CdInPS (R3m, No. 160) by DFT (r2SCAN) → κ$_L$ along a at 300 K (BTE, r2SCAN) 19.17 W m-1 K-1, r2SCAN lattice thermal conductivity κ$_L$ in the b direction at 300 K from the phonon Boltzmann equation 19.17 W m-1 K-1, lattice thermal conductivity along the c axis at 300 K (BTE, r2SCAN) 17.53 W m-1 K-1, cutoff MFP giving half of the total lattice thermal conductivity at 300 K by the BTE with the r2SCAN meta-GGA 233.1 nm, κ$_L$ (avg., isotopically pure, 300 K, r2SCAN-BTE) 19.24 W m-1 K-1, four-phonon (4ph) share of scattering among the phonons responsible for heat transport at 300 K from the Peierls–Boltzmann equation in r2SCAN 22.9 %
Be$_8$GeSi$_2$As$_2$Se$_7$ (Pmm2, No. 25) by DFT (r2SCAN) → κ$_L$ along a at 300 K (BTE, r2SCAN) 62.29 W m-1 K-1, r2SCAN lattice thermal conductivity κ$_L$ in the b direction at 300 K from the phonon Boltzmann equation 61.17 W m-1 K-1, lattice thermal conductivity along the c axis at 300 K (BTE, r2SCAN) 29.38 W m-1 K-1, cutoff MFP giving half of the total lattice thermal conductivity at 300 K by the BTE with the r2SCAN meta-GGA 133.9 nm, κ$_L$ (avg., isotopically pure, 300 K, r2SCAN-BTE) 70.87 W m-1 K-1, four-phonon (4ph) share of scattering among the phonons responsible for heat transport at 300 K from the Peierls–Boltzmann equation in r2SCAN 6.1 %
rutile germanium(IV) oxide (P4$_2$/mnm, No. 136) by DFT (r2SCAN) → κ$_L$ along a at 300 K (BTE, r2SCAN) 39.02 W m-1 K-1, r2SCAN lattice thermal conductivity κ$_L$ in the b direction at 300 K from the phonon Boltzmann equation 39.02 W m-1 K-1, lattice thermal conductivity along the c axis at 300 K (BTE, r2SCAN) 62.30 W m-1 K-1, cutoff MFP giving half of the total lattice thermal conductivity at 300 K by the BTE with the r2SCAN meta-GGA 62.0 nm, κ$_L$ (avg., isotopically pure, 300 K, r2SCAN-BTE) 49.36 W m-1 K-1, four-phonon (4ph) share of scattering among the phonons responsible for heat transport at 300 K from the Peierls–Boltzmann equation in r2SCAN 2.4 %; vs experiment: GeO2 (P42/mnm): thermal conductivity 52.9 W/(m K) (film, 1100 nm, along c, 300 K, time-domain thermoreflectance)
beta-trimagnesium diarsenide (P$\bar{3}$m1, No. 164) by DFT (r2SCAN) → κ$_L$ along a at 300 K (BTE, r2SCAN) 1.89 W m-1 K-1, r2SCAN lattice thermal conductivity κ$_L$ in the b direction at 300 K from the phonon Boltzmann equation 1.89 W m-1 K-1, lattice thermal conductivity along the c axis at 300 K (BTE, r2SCAN) 2.12 W m-1 K-1, cutoff MFP giving half of the total lattice thermal conductivity at 300 K by the BTE with the r2SCAN meta-GGA 8.9 nm, κ$_L$ (avg., isotopically pure, 300 K, r2SCAN-BTE) 1.99 W m-1 K-1, four-phonon (4ph) share of scattering among the phonons responsible for heat transport at 300 K from the Peierls–Boltzmann equation in r2SCAN 15.3 %
zincospiroffite (Zn$_2$Te$_3$O$_8$) by DFT (r2SCAN) → κ$_L$ along a at 300 K (BTE, r2SCAN) 1.93 W m-1 K-1, r2SCAN lattice thermal conductivity κ$_L$ in the b direction at 300 K from the phonon Boltzmann equation 1.65 W m-1 K-1, lattice thermal conductivity along the c axis at 300 K (BTE, r2SCAN) 1.98 W m-1 K-1, cutoff MFP giving half of the total lattice thermal conductivity at 300 K by the BTE with the r2SCAN meta-GGA 12.3 nm, κ$_L$ (avg., isotopically pure, 300 K, r2SCAN-BTE) 1.81 W m-1 K-1, four-phonon (4ph) share of scattering among the phonons responsible for heat transport at 300 K from the Peierls–Boltzmann equation in r2SCAN 16.4 %
In$_2$CS (I$\bar{4}$2d, No. 122) by DFT (r2SCAN) → κ$_L$ along a at 300 K (BTE, r2SCAN) 15.05 W m-1 K-1, r2SCAN lattice thermal conductivity κ$_L$ in the b direction at 300 K from the phonon Boltzmann equation 15.05 W m-1 K-1, lattice thermal conductivity along the c axis at 300 K (BTE, r2SCAN) 16.64 W m-1 K-1, cutoff MFP giving half of the total lattice thermal conductivity at 300 K by the BTE with the r2SCAN meta-GGA 198.7 nm, κ$_L$ (avg., isotopically pure, 300 K, r2SCAN-BTE) 15.67 W m-1 K-1, four-phonon (4ph) share of scattering among the phonons responsible for heat transport at 300 K from the Peierls–Boltzmann equation in r2SCAN 8.7 %
TlNbO4 (P2/c) by DFT (r2SCAN) → κ$_L$ along a at 300 K (BTE, r2SCAN) 5.43 W m-1 K-1, r2SCAN lattice thermal conductivity κ$_L$ in the b direction at 300 K from the phonon Boltzmann equation 3.35 W m-1 K-1, lattice thermal conductivity along the c axis at 300 K (BTE, r2SCAN) 6.86 W m-1 K-1, cutoff MFP giving half of the total lattice thermal conductivity at 300 K by the BTE with the r2SCAN meta-GGA 19.2 nm, κ$_L$ (avg., isotopically pure, 300 K, r2SCAN-BTE) 5.22 W m-1 K-1, four-phonon (4ph) share of scattering among the phonons responsible for heat transport at 300 K from the Peierls–Boltzmann equation in r2SCAN 5.8 %
zircon-type lutetium vanadate by DFT (r2SCAN) → κ$_L$ along a at 300 K (BTE, r2SCAN) 6.40 W m-1 K-1, r2SCAN lattice thermal conductivity κ$_L$ in the b direction at 300 K from the phonon Boltzmann equation 6.40 W m-1 K-1, lattice thermal conductivity along the c axis at 300 K (BTE, r2SCAN) 7.71 W m-1 K-1, cutoff MFP giving half of the total lattice thermal conductivity at 300 K by the BTE with the r2SCAN meta-GGA 27.6 nm, κ$_L$ (avg., isotopically pure, 300 K, r2SCAN-BTE) 6.84 W m-1 K-1, four-phonon (4ph) share of scattering among the phonons responsible for heat transport at 300 K from the Peierls–Boltzmann equation in r2SCAN 7.1 %; vs experiment: thermal conductivity 7.5 W/(m K) (single crystal, along a, undoped, approximate literature average), thermal conductivity 9.77 W/(m K) (zircon type, along c)
zircon (ZrSiO$_4$) by DFT (r2SCAN) → κ$_L$ along a at 300 K (BTE, r2SCAN) 20.21 W m-1 K-1, r2SCAN lattice thermal conductivity κ$_L$ in the b direction at 300 K from the phonon Boltzmann equation 20.21 W m-1 K-1, lattice thermal conductivity along the c axis at 300 K (BTE, r2SCAN) 24.16 W m-1 K-1, cutoff MFP giving half of the total lattice thermal conductivity at 300 K by the BTE with the r2SCAN meta-GGA 54.8 nm, κ$_L$ (avg., isotopically pure, 300 K, r2SCAN-BTE) 21.94 W m-1 K-1, four-phonon (4ph) share of scattering among the phonons responsible for heat transport at 300 K from the Peierls–Boltzmann equation in r2SCAN 4.0 %; vs experiment: thermal conductivity 0.0401 W/(cm K) (zircon, single crystal, in the basal plane, 318.7 K, natural crystal with some impurity), thermal conductivity 4.05 W/(m K) (zircon, single crystal, along c, 311 K, natural mineral, high vacuum apparatus)
ordered CdSe$_{0.2}$S$_{0.8}$ (R3m, No. 160) by DFT (r2SCAN) → κ$_L$ along a at 300 K (BTE, r2SCAN) 8.39 W m-1 K-1, r2SCAN lattice thermal conductivity κ$_L$ in the b direction at 300 K from the phonon Boltzmann equation 8.39 W m-1 K-1, lattice thermal conductivity along the c axis at 300 K (BTE, r2SCAN) 7.55 W m-1 K-1, cutoff MFP giving half of the total lattice thermal conductivity at 300 K by the BTE with the r2SCAN meta-GGA 145.5 nm, κ$_L$ (avg., isotopically pure, 300 K, r2SCAN-BTE) 8.36 W m-1 K-1, four-phonon (4ph) share of scattering among the phonons responsible for heat transport at 300 K from the Peierls–Boltzmann equation in r2SCAN 33.0 %
Y$_2$TeS$_2$ (Immm, No. 71) by r²SCAN+rVV10 → κ$_L$ along a at 300 K (BTE, r2SCAN) 5.46 W m-1 K-1, r2SCAN lattice thermal conductivity κ$_L$ in the b direction at 300 K from the phonon Boltzmann equation 5.84 W m-1 K-1, lattice thermal conductivity along the c axis at 300 K (BTE, r2SCAN) 3.70 W m-1 K-1, cutoff MFP giving half of the total lattice thermal conductivity at 300 K by the BTE with the r2SCAN meta-GGA 24.9 nm, κ$_L$ (avg., isotopically pure, 300 K, r2SCAN-BTE) 5.06 W m-1 K-1, four-phonon (4ph) share of scattering among the phonons responsible for heat transport at 300 K from the Peierls–Boltzmann equation in r2SCAN 23.6 %
Ca$_2$BiVO$_6$ (Cmc2$_1$, No. 36) by DFT (r2SCAN) → κ$_L$ along a at 300 K (BTE, r2SCAN) 1.57 W m-1 K-1, r2SCAN lattice thermal conductivity κ$_L$ in the b direction at 300 K from the phonon Boltzmann equation 0.98 W m-1 K-1, lattice thermal conductivity along the c axis at 300 K (BTE, r2SCAN) 2.45 W m-1 K-1, cutoff MFP giving half of the total lattice thermal conductivity at 300 K by the BTE with the r2SCAN meta-GGA 13.8 nm, κ$_L$ (avg., isotopically pure, 300 K, r2SCAN-BTE) 1.67 W m-1 K-1, four-phonon (4ph) share of scattering among the phonons responsible for heat transport at 300 K from the Peierls–Boltzmann equation in r2SCAN 17.3 %